DFT results

formula, space group, case, measured, functional, remark, result
Co3ZrO5, "P21/m, monoclinic", -, -, r2SCAN+U, -, largest atomic moment 2.58 μB; magnetisation 0.00 T; lead of parallel spins over the best other order -39 meV per magnetic atom
(100) ZrCuSiAs-type LaMnAsO surface, -, "top layer LaMnAsO, then LaMnAsO, from the bulk band edges", -, DFT-r2SCAN, -, surface ionization energy 3.6 eV
NbMn2Ni9, P4/mmm, -, -, DFT-r2SCAN, -, interband ε2 (0.5 eV) 57; interband ε2 (0.75 eV) 69; interband ε2 (1 eV) 58; interband ε2 (1.25 eV) 39; interband ε2 (1.5 eV) 37; interband ε2 (2 eV) 33
CaIr2ZnSi, "P4/nmm, tetragonal", -, -, DFT-r2SCAN, -, interband ε2 (3 eV) 13; interband ε2 (5 eV) 6.7
Ga2Se5, "C2/m, monoclinic", -, -, r2SCAN + spin-orbit coupling, -, "undoped conductivity over relaxation time (best conducting, 900 K) 0.0034 ×10¹⁸ per Ω m s; undoped conductivity over relaxation time (second, 900 K) 0.0011 ×10¹⁸ per Ω m s; undoped conductivity over relaxation time (third, 900 K) 0.00057 ×10¹⁸ per Ω m s"
Ca2Nb2O7, Cmc21, "(010) surface, ending in O over Ca and O, from the bulk band edges", -, DFT-HSE06, -, surface ionization energy 7.7 eV
Sc3CoNi, "Pmmn, orthorhombic", -, -, DFT-r2SCAN, -, volume 18 Å³ per atom
Sr2CuO2Cl2, I4/mmm, -, -, DFT-PBEsol, -, density of states within about 0.4 eV of the Fermi level 0.133 states/eV per atom
CoAuBi3, "P21/m, monoclinic", -, -, DFT-PBEsol, -, volume 24 Å³ per atom
NaGdO2, "I41/amd, tetragonal", -, -, r2SCAN shifted to the HSE06 gap, -, refractive index at long wavelengths 1.87; electronic permittivity 3.51; refractive index at 589 nm 1.91; birefringence at long wavelengths 0.032; birefringence at 589 nm 0.034; Abbe number 37
211 MAX phase Nb2AlC, -, -, -, DFT-r2SCAN, -, wavelength (dip in reflectance) 480 nm; reflectance (dip in reflectance) 41 %
La8Ge5Bi, I-4, "neutral Ge vacancy (site 1 of 2), 28-atom cell, from the pure elements", -, DFT-r2SCAN, -, formation energy 3.1 eV
CuAsS2, Pnma, -, -, r2SCAN + spin-orbit coupling, "The undoped crystal's own electrons and holes change the coefficient by 10 μV/K or more up to 10¹⁹ per cm³ at 600 K and up to 10²⁰ at 900 K, and the second set's often at heavier doping and lower temperature too. Those values, of which some even have their sign reversed, hang on the gap, and on giving electrons and holes the same relaxation time. r2SCAN usually makes a gap too narrow", "undoped Seebeck coefficient (c, 300 K) 184 μV/K; undoped Seebeck coefficient (c, 600 K) 274 μV/K; undoped Seebeck coefficient (c, 900 K) 270 μV/K"
Ba2SrBi2, "P4/mbm, tetragonal", -, -, r2SCAN+rVV10, -, states at the Fermi level per eV per atom of its element (Ba 5d) 0.041; states at the Fermi level per eV per atom of its element (Sr 4d) 0.095; states at the Fermi level per eV per atom of its element (Bi 6s) 0.001; states at the Fermi level per eV per atom of its element (Bi 6p) 0.091
LaRu2As2, "I4/mmm, tetragonal", -, -, DFT-r2SCAN, without LO-TO splitting, highest zone-center phonon frequency 277 cm⁻¹
Ca3RhC4, C2/m, -, -, DFT-r2SCAN, -, nearest neighbours (C–C) 1.29 Å; nearest neighbours (Rh–C) 1.97 Å; nearest neighbours (Ca–C) 2.54 Å
Cu2AgAl3O6, "C2/m, monoclinic", -, -, DFT (LDA), doubtful, hole mass (harmonic mean over directions) 1.408 m_e
RbKUBr6, "P-31c, trigonal", -, -, r2SCAN+U, -, energy above hull 27 meV/atom; density 3.64 g/cm³
Mn4SbSe8, "R-3m, rhombohedral", -, -, DFT-r2SCAN, -, site moments (Sb) 0.14 μB
PaZrI4, "Cm, monoclinic", -, -, r2SCAN+rVV10, -, energy above hull 67 meV/atom; cohesive energy 4.06 eV/atom; density 6.72 g/cm³; formation energy with spin-orbit coupling -0.940 eV/atom
monoclinic Ba2BiTaO6, -, -, "Ba2BiTaO6 (R-3): band gap 3.2 eV (film, 40 nm, optical absorption)", DFT-HSE06, -, calculated least direct gap 3.60 eV; calculated band gap with spin-orbit coupling 2.91 eV; calculated least direct gap with spin-orbit coupling 2.96 eV
P63/mmc Ti2AlN(0001) on Pm-3n V3Sb(100), -, -, -, r2SCAN+rVV10, -, work of separation 4.30 J/m²; shortest distance across 2.72 Å; contact potential 0.84 eV
C11H13NO3, P-1, -, -, r2SCAN+rVV10, -, electron mass (at 4° from a) 1.9 m_e; electron mass (at 14° from the normal to the ab plane) 3.7 m_e; electron mass (at 14° from b) 22 m_e
Ti2VGa, "Cmcm, orthorhombic", -, -, DFT-r2SCAN, -, formation energy -0.4 eV per atom
"TiN (100) (Fm-3m)/BaF2 (111) (Fm-3m), coincidence cell 3", -, -, -, r2SCAN+rVV10, this method failed a lab check: work of separation, work of separation 0.548 J/m²
Lu6IrO12, "R-3, rhombohedral", -, -, DFT-r2SCAN, -, mean phonon frequency (Lu) 135 cm-1; mean phonon frequency (Ir) 202 cm-1; mean phonon frequency (O) 433 cm-1
Mn6GeSi, P4/mmm, -, -, DFT-r2SCAN, -, shear modulus 93 GPa; Young's modulus 228 GPa
LaEuI4, "C2/c, monoclinic", absolute temperature 600 K, -, r2SCAN+rVV10, -, lattice thermal conductivity 0.42 W/(m K); isotopically pure lattice thermal conductivity 0.42 W/(m K); lattice thermal conductivity in 100 nm grains 0.39 W/(m K); lattice thermal diffusivity 0.39 mm²/s; isochoric heat capacity 1.08 MJ/(m³ K); heat capacity weighted anharmonic linewidth percent of frequency 6.7
Ti5Ni3, "I4/mcm, tetragonal", -, -, DFT-r2SCAN, -, resistivity times mean free path along worst axis 22.5 ×10⁻¹⁶ Ω m²
ScPt8, "I4/mmm, tetragonal", -, -, DFT-r2SCAN, "metallic, and in good metals electrons carry most of the heat", bulk over shear modulus 2.80; longitudinal sound speed 4.36 km/s; transverse sound speed 2.15 km/s; mean sound speed 2.41 km/s; Debye temperature 288 K; minimum lattice thermal conductivity 0.77 W/(m K)
IrGe4, "Ccce, orthorhombic", -, "IrGe4 (P3121): Debye temperature 362 K (single crystal, calorimetric, low-temperature specific heat)", DFT-r2SCAN, "metallic, and in good metals electrons carry most of the heat", bulk over shear modulus 1.78; longitudinal sound speed 4.55 km/s; transverse sound speed 2.58 km/s; mean sound speed 2.87 km/s; Debye temperature 330 K; minimum lattice thermal conductivity 0.81 W/(m K)
Li4P2S6, "P-3m1, trigonal", "Cl_S, crystallographic site 6i, (x, y, z) = (0.23, 0.77, 0.24)", -, r2SCAN with HSE06 band edges, -, zero phonon line (electron capture at charge +1) 1.94 eV; relaxation energy (electron capture at charge +1) 1.55 eV; mean phonon energy (electron capture at charge +1) 32 meV; lower bound on the Huang Rhys factor (electron capture at charge +1) 48.8; classical barrier to nonradiative capture (electron capture at charge +1) 0.02 eV